{"compound": "rubidium yttrium scandium bromide (RbYScBr6)", "space_group": "P-31c", "method": "r2SCAN+rVV10", "effective valence band density of states (300 K) [cm^-3]": 2.4e+20, "energy offset ΔE to the next same-spin valence band [eV]": 0.00}
{"compound": "Y2ScRu intermetallic", "space_group": "Pnma", "method": "DFT-r2SCAN", "ε″ (interband, 0.5 eV)": 81, "ε″ (interband, 0.75 eV)": 53, "ε″ (interband, 1 eV)": 34, "ε″ (interband, 1.25 eV)": 23, "ε″ (interband, 1.5 eV)": 21, "ε″ (interband, 2 eV)": 19}
{"compound": "PtNi7", "space_group": "Cmmm", "system": "+2.4% biaxial strain in the (001) plane, other dimensions held", "method": "DFT-PBEsol", "remark": "doubtful", "elastic strain energy [meV per atom]": 18.48}
{"compound": "Al4As3Bi", "space_group": "P-43m", "method": "DFT-r2SCAN", "remark": "without LO-TO splitting", "maximum zone-center phonon frequency (no LO-TO splitting) [cm^-1]": 387}
{"compound": "SbSc6Se3", "space_group": "P2_1/m", "method": "Meep, on r2SCAN", "wire-grid polarizer extinction ratio at 365 nm [dB]": 17.3, "transmittance of the wire-grid polariser at a wavelength of 365 nm [%]": 65}
{"compound": "FrSc(SeO4)2", "space_group": "P-3", "method": "r2SCAN shifted to the HSE06 gap", "refractive index perpendicular to the c axis at 589 nm": 1.67, "nc(589 nm)": 1.68}
{"compound": "rubidium silver tin selenide (Rb2Ag2SnSe4)", "space_group": "C222", "method": "DFT-PBEsol", "heat of formation [eV atom⁻¹]": -0.57}
{"compound": "Cu2GeO3", "space_group": "Imm2", "method": "DFT-r2SCAN", "ε″ (interband, 3 eV)": 2.3, "ε″ (interband, 5 eV)": 3.5}
{"compound": "Mg2Ga2Sn3 intermetallic", "space_group": "P-1", "method": "DFT-r2SCAN", "density of states within about 0.2 eV of the Fermi energy [states/eV per atom]": 0.361}
{"compound": "calcium lanthanum indium oxide (CaLa2InO)", "space_group": "P4/mmm", "method": "r2SCAN+rVV10", "nearest-neighbour bond length d(Ca–O) [Å]": 2.44, "nearest-neighbour bond length d(La–O) [Å]": 2.53, "nearest-neighbour bond length d(La–In) [Å]": 3.51}
{"compound": "Na2Mg(SeO4)2·2H2O", "space_group": "P-1", "system": "electrons", "method": "HSE06 + spin-orbit coupling", "Seebeck coefficient at 600 K and a carrier concentration of 1e+18 cm⁻³ [μV/K]": -501, "Seebeck coefficient at 600 K and a carrier concentration of 1e+19 cm⁻³ [μV/K]": -305, "Seebeck coefficient at 600 K and a carrier concentration of 1e+20 cm⁻³ [μV/K]": -129}
{"compound": "Ag5AsS5", "space_group": "C2/m", "method": "DFT-HSE06", "calculated bandgap [eV]": 0.00}
{"compound": "DyNiAl2", "space_group": "Cmcm", "method": "DFT-r2SCAN", "Al quadrupolar coupling constant CQ (absolute value) [MHz]": 7.77, "maximum aluminum nuclear quadrupole resonance (NQR) frequency [MHz]": 2.32}
{"compound": "C16H17BrClNO2", "space_group": "P-1", "method": "r2SCAN+rVV10", "average Bader volume per C atom [Å³]": 9.2, "average Bader volume per H atom [Å³]": 6.3, "average Bader volume per O atom [Å³]": 16.8, "average Bader volume per N atom [Å³]": 10.7, "average Bader volume per Br atom [Å³]": 38.5, "average Bader volume per Cl atom [Å³]": 27.4}
{"compound": "VWMo intermetallic", "space_group": "C2/m", "method": "DFT-r2SCAN", "real part of the dielectric function at 633 nm": -0.31, "imaginary relative permittivity (2nk) at 633 nm": 26}
{"compound": "Rb2S2SeSi", "space_group": "C2/m", "method": "r2SCAN+rVV10", "principal EFG component Vzz at the Si site [×10²¹ V/m²]": -3.39, "η of the EFG at Si": 0.74, "principal EFG component Vzz at the Se site [×10²¹ V/m²]": 30.2, "η of the EFG at Se": 0.10}
{"compound": "nickel rhodium telluride (Ni2RhTe6)", "space_group": "P-31m", "method": "r2SCAN+rVV10", "DOS at the Fermi level [per eV per atom]": 0.40}
{"compound": "Y(HSeO3)(SeO3)·2H2O", "space_group": "P2_12_12_1", "method": "r2SCAN+rVV10", "V/N [Å3/atom]": 11.2, "experimental value": "volume = 11.44 Å³/atom (120 K, diffraction)"}
{"compound": "ClH2HoO2", "space_group": "P2_1/m", "method": "r2SCAN+rVV10", "u_rms(H) along a at 298 K [Å]": 0.167, "rms displacement of H along the b axis at 298 K [Å]": 0.185, "u_rms,∥c(H, 298 K) [Å]": 0.127, "u_rms(Cl) along a at 298 K [Å]": 0.116, "rms displacement of Cl along the b axis at 298 K [Å]": 0.098, "u_rms,∥c(Cl, 298 K) [Å]": 0.095}
{"compound": "antiperovskite CCe3In", "method": "DFT-r2SCAN", "ωp [eV]": 1.88, "root mean square (RMS) electron velocity on the Fermi surface [×10⁵ m/s]": 1.95, "ρ·λ [×10⁻¹⁶ Ω m²]": 32.4, "spin polarization of the current [%]": -32}
{"compound": "cesium scandium fluoride (Cs2ScF5)", "space_group": "P4/mmm", "method": "DFT-r2SCAN", "energy separation between the two highest valence bands [eV]": 0.10}
{"compound": "CaLaNi4Sn2 intermetallic", "space_group": "P-6m2", "method": "DFT-r2SCAN", "stiffness coefficient c11 [GPa]": 169, "stiffness coefficient c12 [GPa]": 75.7, "stiffness coefficient c13 [GPa]": 34.3, "stiffness coefficient c33 [GPa]": 87.9, "stiffness coefficient c44 [GPa]": 21.7}
{"compound": "magnesium phosphide (MgP2)", "space_group": "Cmce", "method": "DFT-r2SCAN", "energy above the ground-state hull [meV per atom]": 66, "cohesive energy per atom [eV atom⁻¹]": 3.30, "mass density [g/cm^3]": 2.54}
{"compound": "Pd2Si", "space_group": "R-3m", "method": "DFT-r2SCAN", "remark": "metallic, and in good metals electrons carry most of the heat", "electron thermal conductivity ke at room temperature (WF law) [W/m-K]": 100, "Pugh's ratio B/G": 2.86, "longitudinal sound velocity vL [km/s]": 5.11, "transverse acoustic velocity [km/s]": 2.50, "Debye velocity [km/s]": 2.81, "θD [K]": 340, "minimum lattice thermal conductivity [W/m-K]": 0.93, "experimental value": "Pd2Si (P-62m): Debye temperature = 337 K (calorimetric, low-temperature specific heat)"}
{"compound": "titanium(III) oxychloride", "space_group": "Pmmn", "method": "HSE06+D3", "effective isotropic shear modulus μ [GPa]": 31.6, "polycrystalline elastic modulus E [GPa]": 77.6, "Poisson coefficient ν in the isotropic approximation": 0.227, "C11 [GPa]": 108, "C12 [GPa]": 37.0, "C13 [GPa]": 22.0}
{"compound": "Sr2Ga intermetallic", "space_group": "C2/m", "method": "r2SCAN+rVV10", "maximum local magnetic moment [μ_B]": 0.08, "saturation magnetization [T]": 0.00, "modulus of the electron spin polarization P(EF) [%]": 0.00, "energy of the lowest non-ferromagnetic order relative to the ferromagnetic state [meV per magnetic atom]": -34}
{"compound": "GePtS4", "space_group": "P2/m", "method": "r2SCAN+rVV10", "mean Bader effective charge QB of Pt [e]": 0.55, "mean Bader effective charge QB of Ge [e]": 1.40, "mean Bader effective charge QB of S [e]": -0.49}
{"compound": "CsErMnBr6", "space_group": "P312", "method": "r2SCAN+U+rVV10", "ab-plane hole mass [m_e]": 6.1, "m*h,∥c [m_e]": 13}
{"compound": "anatase-type zirconia", "space_group": "I4_1/amd", "method": "DFT-r2SCAN", "linear pressure coefficient of Eg [meV/GPa]": 11.8, "calculated dE_g/d ln V [eV]": -2.17, "calculated rate of change of the minimum vertical gap with the natural logarithm of volume [eV]": -2.50, "bulk modulus −V(∂P/∂V) [GPa]": 184, "experimental value": "ZrO2 (ZrO2 type, 7-coordinated, P21/c): bulk modulus = 210 GPa"}
{"compound": "Li2BiIrO6", "space_group": "R3", "method": "DFT-r2SCAN", "principal EFG component Vzz at the Bi site [×10²¹ V/m²]": 5.47, "η of the EFG at Bi": 0.00, "Bi quadrupolar coupling constant CQ (absolute value) [MHz]": 55.9, "maximum bismuth nuclear quadrupole resonance (NQR) frequency [MHz]": 9.31}
{"compound": "cubic BaZrO3", "space_group": "Pm-3m", "method": "DFT-HSE06", "a [Å]": 4.194, "experimental value": "a = 4.18 Å (cubic perovskite, single crystal XRD)"}
{"compound": "YbPtAl intermetallic", "space_group": "Pnma", "method": "DFT-r2SCAN", "bulk elastic modulus [GPa]": 106}